HfNbC2 (hafnium niobium carbide) (space group R3m) by PET-OMat-S (machine-learned potential) → average volume per atom 12.3 A^3/atom
YGe3 (yttrium germanide) (space group Cmcm), under an applied pressure of 6 GPa by r²SCAN → average volume per atom 19.4 A^3/atom
ScRhNiCd intermetallic (space group F-43m) by PET-OMat-S (machine-learned potential) → average volume per atom 16.1 A^3/atom
La2MnCuSi4 (lanthanum manganese copper silicide) (space group Amm2) by GGA-PBEsol → average volume per atom 18.3 A^3/atom
beta-NaBH4 (space group P42/nmc) by r²SCAN → average volume per atom 8.9 A^3/atom
V6Al2Sn intermetallic (space group C2/m) by r²SCAN → average volume per atom 14.9 A^3/atom
KScH2As2O8 (space group C2/c) by r²SCAN → average volume per atom 13.8 A^3/atom; vs expt.: volume = 13.69 Å³/atom (293 K, diffraction)
Rb2Zn3(P2O7)2 (space group P21) by r²SCAN → average volume per atom 15.0 A^3/atom; vs expt.: volume = 14.93 Å³/atom (diffraction)
Sn2TiTe6 (tin titanium telluride) (space group R-3) by optB88-vdW → average volume per atom 32.1 A^3/atom
CsCe(BN2)(CN2) (space group P-1) by r²SCAN → average volume per atom 18.4 A^3/atom
BeAl2S4 (beryllium aluminum sulfide) (space group I-42m) by HSE → average volume per atom 19.2 A^3/atom
ordered Ga0.25Al0.75P0.5As0.5 (space group P3m1) by r²SCAN → average volume per atom 21.6 A^3/atom
LuCu2O4 (space group I41/a), -2% uniaxial strain along [001] by GGA-PBEsol → average volume per atom 10.4 A^3/atom
Sr4SiSe2 (space group Pmmn) by r²SCAN → average volume per atom 33.8 A^3/atom
LiHfRhGe (space group F-43m) by MS1 → average volume per atom 14.5 A^3/atom
Ce3SiN5 (space group I4/mcm) by r²SCAN → average volume per atom 13.3 A^3/atom
Pd5Ag2Sb (palladium silver antimonide) (space group I4/mmm) by GGA-PBEsol → average volume per atom 15.7 A^3/atom
TaNb3Mo3Al (space group R3) by r²SCAN → average volume per atom 16.8 A^3/atom
LiZn2ScS4 (lithium zinc scandium sulfide) (space group P-3m1) by r²SCANh → average volume per atom 19.0 A^3/atom
KP4N7 (space group Pmn21) by r²SCAN → average volume per atom 11.7 A^3/atom
HfTe4 (space group P4/mcc) by r²SCAN+rVV10 → average volume per atom 31.3 A^3/atom
MgHfN2 (space group R-3m) by HSE → average volume per atom 11.1 A^3/atom
BiScGeTe4 (space group Pnma) by r²SCAN → average volume per atom 33.7 A^3/atom
Ba2LaHfO6 (barium lanthanum hafnium oxide) (space group C2/m) by MACE-MPA-0 (machine-learned potential) → average volume per atom 17.1 A^3/atom